{"formula": "Cd2Fe(PO4)2", "sg": "P-1", "xc": "r2SCAN+U shifted to the HSE06 gap", "direct absorption edge (α = 1 μm⁻¹) [eV]": 4.67, "calculated excess of the optical onset over the energy gap [eV]": 1.45, "direct absorption edge (α = 10 μm⁻¹) [eV]": 6.09, "direct optical absorption coefficient α at λ = 589 nm [per μm]": 0.00, "ideal solar cell efficiency for a 0.5 μm thick absorber with direct absorption only [%]": 0.2}
{"formula": "Sc12Co6Te", "sg": "Im-3", "xc": "r²SCAN", "size of the spin moment per cobalt atom with spin-orbit interaction included [Bohr magnetons]": 0.48, "net μ_spin (SOC) [μB per formula unit]": 0.73}
{"formula": "orthorhombic Pd3S(001) grown on rhombohedral Bi2GeTe4(0001)", "xc": "r2SCAN+rVV10", "remark": "this method failed a lab check: work of separation", "work of separation W_sep [J m⁻²]": 1.17}
{"formula": "HoVO4", "sg": "I41/amd", "xc": "vdW-DF-cx", "modulus of elasticity in shear (isotropic) [GPa]": 53.0, "Young's modulus (isotropic average) [GPa]": 141, "ν_iso": 0.335, "elastic stiffness constant C11 [GPa]": 263, "elastic stiffness constant C12 [GPa]": 52.5, "elastic stiffness constant C13 [GPa]": 88.0, "experiment": "C11 = 246.4 GPa"}
{"formula": "(001)-oriented NbCuGa2 surface", "sg": "P4/mmm", "case": "NbCu-terminated, with 2 Ga beneath and, on the other side, terminated by 2 Ga, with NbCu beneath", "xc": "r²SCAN", "average surface formation energy [J m⁻²]": 2.31, "average isotropic surface stress (positive = tensile) [N/m]": 2.5}
{"formula": "orthorhombic TiGe2(010) grown on cubic YSb(100)", "xc": "r2SCAN+rVV10", "work of separation W_sep [J m⁻²]": 1.23, "shortest interatomic distance across the interface [Å]": 2.63, "ΔΦ (TiGe2 relative to YSb) [eV]": 0.49}
{"formula": "Zr2AuGa3", "sg": "R-3m", "xc": "SCAN", "electronic density of states near the Fermi level (within about 0.2 eV) [states/eV per atom]": 0.491}
{"formula": "hexagonal iron germanide", "xc": "HSE", "lowest zone-center optical phonon frequency (negative if imaginary) [cm⁻¹]": 95.12}
{"formula": "Hf6N2O", "sg": "P-31m", "xc": "MACE-MPA-0 (machine-learned potential)", "bulk modulus [GPa]": 204}
{"formula": "a-Ga0.6Al0.4O1.09N0.27/Si", "xc": "r²SCAN", "remark": "a learned potential made the glass; this method failed its lab check", "gate insulator density ρ_ins [g/cm^3]": 4.060, "gate dielectric optical permittivity ε_opt": 3.315}
{"formula": "Zr3Zn4Ga2", "sg": "C2/m", "xc": "r²SCAN", "mean atomic volume [A^3/atom]": 17.1}
{"formula": "PuIn5", "sg": "Cmmm", "xc": "r²SCAN", "mean atomic volume [A^3/atom]": 25.5}
{"formula": "Ac3GaSi3", "sg": "Imm2", "xc": "r²SCAN", "net μ_spin (SOC) [μB per formula unit]": 0.99}
{"formula": "Ta5Ga", "sg": "Cmmm", "xc": "r²SCAN", "stiffness coefficient c44 [GPa]": 98.5, "stiffness coefficient c55 [GPa]": 95.6, "stiffness coefficient c66 [GPa]": 44.5}
{"formula": "Li2CuP4O12", "sg": "P-1", "xc": "HSE", "calculated minimum vertical gap between the valence and conduction bands [eV]": 4.71}
{"formula": "La2MgTiO6", "sg": "R-3", "xc": "r²SCAN", "ΔE_hull [meV atom⁻¹]": 6, "crystal binding energy relative to isolated atoms [eV per atom]": 6.69, "crystallographic density Dx [g/cm^3]": 6.10}
{"formula": "Na2ZnGeO4", "sg": "Pc", "xc": "r2SCAN+rVV10", "min ω_opt(Γ) [cm⁻¹]": 99, "highest Γ-point phonon frequency including LO–TO splitting [cm⁻¹]": 800}
{"formula": "CdAl4P4Te", "sg": "R3m", "xc": "revTPSS", "calculated min. direct gap [eV]": 1.073}
{"formula": "CoBe4", "sg": "I4/m", "case": "spin-orbit: if heavy", "xc": "linear response in r2SCAN", "total EPC strength": 0.46}
{"formula": "VWRuPt", "sg": "Pmmm", "xc": "r²SCAN", "Pt 5d orbital occupancy per atom": 8.7, "EF-referenced center of mass of the occupied Pt 5d partial DOS [eV]": -4.45}
{"formula": "MgCdZn2Te4", "sg": "I-42m", "case": "(102) surface", "xc": "r2SCAN+rVV10", "VBM depth below vacuum [eV]": 5.61}
{"formula": "SrCaBi6", "sg": "Amm2", "xc": "GGA-PBEsol", "electronic density of states near the Fermi level (within about 0.4 eV) [states/eV per atom]": 0.500, "ΔE vs. P4/mmm order [meV atom⁻¹]": -0.161}
{"formula": "K3NpO2F5", "sg": "I41/amd", "xc": "r²SCAN", "mean atomic volume [A^3/atom]": 17.3, "experiment": "K3NpO2F5 (I41/a): volume = 17.12 Å³/atom (diffraction)"}
{"formula": "Rb3Pt2O6", "sg": "R-3", "xc": "r²SCAN", "mean atomic volume [A^3/atom]": 18.2}